Simulation summary

Within r2SCAN, BaNi2Ir (R-3m) is found to have a d ln M/d ln V of 2.44 and a B of 87.4 GPa.
Within r2SCAN, CoGeMgRu (F-43m) is found to have a d ln M/d ln V of 4.21 and a B of 154 GPa.
CoMn2Ti2S8 (C2/m) was studied in r2SCAN, where its d ln M/d ln V equals 0.33 and its B equals 61.2 GPa.
Within r2SCAN, η-Fe3NNb3 is found to have a d ln M/d ln V of 0.97 and a B of 216 GPa.
As measured, CoFe (Pm-3m) has a bulk modulus of 188 GPa (300 K). Within r2SCAN, B2 CoFe (Pm-3m) is found to have a d ln M/d ln V of 0.37 and a B of 199 GPa.
TiPt5P (P4/mmm) was studied in r2SCAN, where its d ln M/d ln V equals 1.18 and its B equals 239 GPa.
Pd7Ru (Fm-3m) was studied in r2SCAN, where its d ln M/d ln V equals 2.14 and its B equals 184 GPa.
GeLaTi (P4/nmm) was studied in r2SCAN, where its d ln M/d ln V equals 0.28 and its B equals 63.3 GPa.
EuPt4B (P6/mmm) was studied in r2SCAN, where its d ln M/d ln V equals 0.04.
L12 AuPd3 (Pm-3m) was studied in r2SCAN, where its d ln M/d ln V equals 4.00 and its B equals 174 GPa.
Within r2SCAN+rVV10, AgCeSb2 (P4/nmm) is found to have a d ln M/d ln V of 1.02 and a B of 65.1 GPa.
Within r2SCAN, Ge2Mn3Sc (P63/mmc) is found to have a d ln M/d ln V of 0.66 and a B of 84.1 GPa.
Within r2SCAN, CoIrNi2 (P2/m) is found to have a d ln M/d ln V of 1.03 and a B of 244 GPa.
Within r2SCAN+rVV10, CrSe4Ti (P2/m) is found to have a d ln M/d ln V of 0.29 and a B of 30.9 GPa.
Within r2SCAN+rVV10, CaNi (P63/mmc) is found to have a d ln M/d ln V of 7.31 and a B of 33.2 GPa.
MnFe3Rh12 (P4/mmm) was studied in r2SCAN, where its d ln M/d ln V equals 0.81 and its B equals 235 GPa.
Within r2SCAN, Cr4Fe (C2/m) is found to have a d ln M/d ln V of 1.64 and a B of 129 GPa.
Ga5Mn2Ti4 (P2/m) was studied in r2SCAN, where its d ln M/d ln V equals 0.91 and its B equals 109 GPa.
B2CoFeSc (I-4m2) was studied in r2SCAN, where its d ln M/d ln V equals 1.07 and its B equals 211 GPa.
Within r2SCAN, CoNi (R-3m) is found to have a d ln M/d ln V of 0.68 and a B of 217 GPa.
Within r2SCAN, Ge2La5Sn (I4/mcm) is found to have a d ln M/d ln V of 0.91 and a B of 46.1 GPa.
Within r2SCAN, La2FeIr4Ge3 (P-4m2) is found to have a d ln M/d ln V of 0.66 and a B of 160 GPa.
Within r2SCAN, B4EuIr4 (P42/n) is found to have a d ln M/d ln V of 0.06 and a B of 234 GPa.
AgSrTe3V (P21/m) was studied in r2SCAN+rVV10, where its d ln M/d ln V equals 0.43 and its B equals 39.6 GPa.